| crystal | symmetry | case | functional | remark | result | observed |
|---|---|---|---|---|---|---|
| kappa-gallia | Pna2_1, orthorhombic | temp. 300 K | DFT-r2SCAN | - | phononic part of the thermal conductivity 2.9 W/m·K; lattice thermal conductivity without isotope scattering 2.9 W/m·K; phonon thermal conductivity for a grain size of 100 nm 2.4 W/m·K; lattice contribution to the thermal diffusivity 0.97 mm²/s; isochoric heat capacity per unit volume 3.01 MJ/(m³ K); heat-capacity-weighted anharmonic phonon linewidth as a percentage of frequency 3.2 | Ga2O3 (Pna21): thermal conductivity 3.2 W/(m K) (film, 320 nm, 295 K, time-domain thermoreflectance) |
| Pb2ZrTiO6 (lead zirconate titanate 50/50) | Pmm2, orthorhombic | F on the O site (F_O) (next to 2 Ti), 8.33% F doping | DFT-r2SCAN | - | total spin magnetic moment of the cell 0.999 μ_B; maximum atom-resolved spin moment 0.798 μ_B | - |
| Al2SiTe | I-42d, tetragonal | Te self-interstitial (Te_i), at the chemical potential limit most favorable to the defect | r2SCAN+rVV10 with HSE06 band edges | - | defect formation energy E^f for a mid-gap Fermi level 3.11 eV | - |
| C12H8CoN2O6 | C2/c, monoclinic | - | r2SCAN+rVV10 | - | second-order elastic constant C46 0.7 GPa | - |
| AgCu2La3 | P-3m1, trigonal | - | DFT-r2SCAN | - | nearest-neighbour bond length d(La–Cu) 3.08 Å; nearest-neighbour bond length d(La–Ag) 3.23 Å | - |
| melt-quenched amorphous Si0.51Y0.39Ti0.1O0.96N0.564 | - | - | DFT-HSE06 | a learned potential made the glass | calculated energy gap including band tails 3.619 eV | - |
| CoKO2 | P4/nmm, tetragonal | temp. 300 K | r2SCAN+U | - | lattice contribution to the thermal conductivity parallel to a 10 W/m·K; b-direction phonon thermal conductivity kph 10 W/m·K; κL,c 5.5 W/m·K | - |
| Cd2Pd5Cu | I4/mmm, tetragonal | - | SevenNet-l3i5 (machine-learned potential) | - | Voigt–Reuss–Hill shear modulus 37.57 GPa; E_Hill 103.0 GPa; second-order elastic constant C11 178.5 GPa; second-order elastic constant C12 90.73 GPa; second-order elastic constant C13 127.7 GPa; second-order elastic constant C33 153.6 GPa | - |
| Al9HfSc2 | P4/mmm, tetragonal | - | DFT-r2SCAN | - | λep 0.26; share of the total EPC constant due to the three lowest-frequency phonon branches 18 %; superconducting transition temperature 0.00 K; Tc^aniso 0.00 K; phonon-enhanced Sommerfeld coefficient 11 mJ/(K² mol of formula units); N(EF) for both spins 0.31 per eV per atom | - |
| C13H11ClCuN3 | Cmc2_1, orthorhombic | - | r2SCAN+rVV10 | - | modulus of rigidity 5.9 GPa; Young's modulus (Y) 15.7 GPa; Poisson's coefficient ν 0.32; calculated density 1.80 g/cm3; bulk modulus (K) 14.1 GPa; universal anisotropy index A^U 1.5 | - |
| ZnRu3Si2 | P-3m1, trigonal | - | DFT-r2SCAN | - | calculated density 9.34 g/cm3; energy relative to competing phases 1 meV per atom; cohesive energy Ec 5.45 eV per atom; N(EF) 0.55 per eV per atom | - |
| AlPTe3Se | P1, triclinic | - | DFT-r2SCAN | - | volume per atom 32.4 Å³ per atom | - |
| Sr3As4 | Fdd2, orthorhombic | temp. 300 K | r2SCAN+rVV10 | - | phonon frequency below which 50% of the heat is carried for a grain size of 100 nm 45 cm⁻¹; phonon frequency below which 90% of the heat is carried for a grain size of 100 nm 100 cm⁻¹ | - |
| CuPN2 | I-42d | +1.5% uniaxial strain along [110] | DFT-HSE06 | - | calculated smallest direct gap 3.692 eV | - |
| Zr2CuNaSe5 | Cmcm, orthorhombic | - | DFT-HSE06 | - | calculated band gap Eg 1.10 eV | - |
| Ni3MgB2 | P6_422, hexagonal | - | DFT-r2SCAN | - | plasma energy 1.81 eV; rms band velocity at the Fermi level 2.64 ×10⁵ m/s; ρ0λ product 41.6 ×10⁻¹⁶ Ω m²; smallest principal plasma frequency 1.53 eV; maximum Drude plasma frequency 2.27 eV; ρλ along the most favorable axis 27.0 ×10⁻¹⁶ Ω m² | - |